A neutral Y-on-In antisite (site 2 of 3) in YIn6GaN8 (space group P-42m) (32-atom cell) was studied in B1WC, where its computed largest energy gap near the Fermi level equals 1.339 eV and its computed electronic gap between occupied and empty levels equals 1.339 eV.

Within HSE12, Be3Cd12AsSe14 (space group I-4, #82) is found to have a computed largest energy gap near the Fermi level of 1.203 eV, a computed electronic gap between occupied and empty levels of 0.465 eV and a max. atomic spin moment ms of 0.382 μ_B.

A silicon substitutional on carbon (SiC) in KC (space group I4_1/acd, #142) (1 of 16 replaced) was studied in DFT-PBEsol, where its computed largest energy gap near the Fermi level equals 2.127 eV and its computed electronic gap between occupied and empty levels equals 2.127 eV.

Bi2Sb2SeTe5 (space group Cm, #8) was studied in PBE0@PBE, where its computed largest energy gap near the Fermi level equals 1.025 eV and its computed electronic gap between occupied and empty levels equals 1.025 eV.

Within DFT-HSE06, a neutral interstitial copper atom (Cu_i) in Ag2AuGaF6 (space group C2/m, #12) (30-atom supercell) is found to have a computed largest energy gap near the Fermi level of 1.374 eV, a computed electronic gap between occupied and empty levels of 1.374 eV, a total magnetic moment per cell of 1 μ_B and a max. atomic spin moment ms of 0.518 μ_B.

Within PBEsol+D3, a neutral vacant sulfur site (VS) (site 5 of 6) in Cd4Zn3S6Se (space group R3m, #160) (42-atom supercell) is found to have a computed largest energy gap near the Fermi level of 0.801 eV and a computed electronic gap between occupied and empty levels of 0.801 eV.

A neutral vacant tellurium site (VTe) in Ag2ZnSiTe4 (space group I-42m, #121) (32-atom supercell) was studied in HLE16, where its computed largest energy gap near the Fermi level equals 0.676 eV and its computed electronic gap between occupied and empty levels equals 0.676 eV.

AgH2SO5 (space group P-1, #2) was studied in DFT-PBEsol (remark: doubtful: the cells may be in different spin or electronic states, so their differences needn't come from the stated change), where its computed largest energy gap near the Fermi level equals 3.355 eV.

Neutral antisite selenium on the tellurium sublattice (SeTe) (site 1 of 2) in InGa3TeSe3 (space group P1, #1) (32-atom supercell) was studied in r²SCAN+D3(BJ), where its computed largest energy gap near the Fermi level equals 0.953 eV and its computed electronic gap between occupied and empty levels equals 0.953 eV.

Within rVV10, a beryllium substitutional on tin (BeSn) in 1T-SnS2 (1 of 9 replaced) is found to have a computed largest energy gap near the Fermi level of 0.605 eV and a computed electronic gap between occupied and empty levels of 0.000 eV. In the lab, undoped SnS2 (P-3m1) shows a band gap of 2.31 eV.

An iodine substitutional on tellurium (ITe) (site 3 of 7) in HgZn7SeTe7 (space group Pm, #6) (1 of 14 replaced) was studied in DFT-PBEsol, where its computed largest energy gap near the Fermi level equals 0.628 eV and its computed electronic gap between occupied and empty levels equals 0.000 eV.

Within DFT (LDA), MgB4 (space group Pnma, #62) is found to have a computed largest energy gap near the Fermi level of 0.339 eV and a computed electronic gap between occupied and empty levels of 0.339 eV.

Hg substituting for Zn (site 3 of 4) in Zn8S7Se (space group P-4m2) (6.25% Hg) was studied in M05-2X, where its computed largest energy gap near the Fermi level equals 4.998 eV and its computed electronic gap between occupied and empty levels equals 4.998 eV.

Within HSEsol, W2S3Te (space group P3m1, #156) is found to have a computed largest energy gap near the Fermi level of 0.220 eV and a computed electronic gap between occupied and empty levels of 0.220 eV.

A cadmium substitutional on indium (CdIn) in InGaAsSb (space group P3m1, #156) (1 of 9 replaced) was studied in DFT-HSE06, where its computed largest energy gap near the Fermi level equals 0.450 eV and its computed electronic gap between occupied and empty levels equals 0.000 eV.

A vanadium substitutional on titanium in Sr2TiO3F2 (space group P4/nmm, #129) (V doping level: 25%) was studied in GW (G0W0 from r²SCAN), where its computed largest energy gap near the Fermi level equals 2.429 eV and its computed electronic gap between occupied and empty levels equals 2.429 eV. When undoped Sr2TiO3F2 (P4/nmm) is measured, the band gap is 3.36 eV (powder, 295 K, diffuse reflectance).

A chlorine substitutional on fluorine (ClF) (4-fold site) in Na2ScAgF6 (space group R3, #146) (1 of 24 replaced) was studied in r²SCANh, where its computed largest energy gap near the Fermi level equals 4.390 eV and its computed electronic gap between occupied and empty levels equals 4.390 eV.

An antimony substitutional on tellurium (SbTe) in Mg2SeTe (space group P4/mmm, #123) (1 of 8 replaced) was studied in DFT-HSE06, where its computed largest energy gap near the Fermi level equals 0.994 eV and its computed electronic gap between occupied and empty levels equals 0.000 eV.

A manganese substitutional on copper (MnCu) in CuCdAlTe3 (space group Cm, #8) (1 of 6 replaced) was studied in r²SCAN+rVV10 (remark: doubtful: the moment doesn't fit the electron count, so bands are partly filled on this k-mesh), where its computed largest energy gap near the Fermi level equals 0.795 eV and its computed electronic gap between occupied and empty levels equals 0.000 eV.

Within DFT-r2SCAN, CaWO4 (space group I4_1/amd, #141) is found to have a computed largest energy gap near the Fermi level of 4.919 eV and a computed electronic gap between occupied and empty levels of 4.919 eV.

Within DFT-HSE06, a neutral vacant zinc site (VZn) (site 3 of 4) in Be2Zn4SeTe5 (space group Cm, #8) (36-atom supercell) is found to have a computed largest energy gap near the Fermi level of 2.171 eV and a computed electronic gap between occupied and empty levels of 0.000 eV.

Within DFT-HSE06, a molybdenum substitutional on platinum (MoPt) in half-Heusler TiPtGe (space group F-43m, #216) (1 of 8 replaced) is found to have a computed largest energy gap near the Fermi level of 0.283 eV, a computed electronic gap between occupied and empty levels of 0.000 eV, a total magnetic moment per cell of 3.999 μ_B and a max. atomic spin moment ms of 0.797 μ_B.

Within DFT-r2SCAN, Cs5AuO2Se (space group P4/mmm, #123) is found to have a computed largest energy gap near the Fermi level of 1.443 eV and a computed electronic gap between occupied and empty levels of 1.443 eV.

A neutral vacant oxygen site (VO) (site 2 of 2) in MgSnO2 (space group Fmm2, #42) (36-atom supercell) was studied in DFT-PBEsol, where its computed largest energy gap near the Fermi level equals 1.282 eV and its computed electronic gap between occupied and empty levels equals 1.282 eV.